Simulation summary

PBEsol run on Ti (#191), -1.5% biaxial (0001) strain at constant perpendicular cell length finished: DOS within ~0.2 eV of EF = 0.942 states/eV per atom, mean carrier speed at the Fermi energy = 2.527 10⁵ m/s, free-carrier plasma energy averaged over all directions = 3.626 eV, in-plane Drude plasma frequency = 3.623 eV, Drude plasma frequency for light polarized along c = 3.632 eV, orientation-averaged ρλ product = 12.23 10⁻¹⁶ Ω m² [measured: unstrained Ti (P63/mmc): plasma energy 2.52 eV (Drude fit by eye to infrared optical constants)]
r2SCAN run on NaCuMnTe₂ (#156) finished: theoretical band gap Eg = 1.0 eV
r2SCAN run on MgSn2O5 (Cm) finished: r2SCAN electronic dielectric constant = 3.49
MS2 run on Ta₃Ge₄Si₂ (#5), (001) slab, 20.0 Å thick film finished: DOS within ~0.2 eV of EF = 0.532 states/eV per atom
r2SCAN+rVV10 run on KAg₂NbS₄ (#121) finished: formation energy per atom = -0.8 eV/atom
HSE06, of the electrons alone, at long wavelengths run on LiAuSe (#63) finished: optical birefringence = 0.706, index of refraction = 2.350
r2SCAN+rVV10 with independent particles and G0W0's gap run on ThTe3 (P21/m) finished: high-frequency dielectric constant ε∞ in the independent-particle approximation = 9.60
HSE06@PBE run on CdZnTe₂ (#115) finished: theoretical minimum direct band gap = 1.692 eV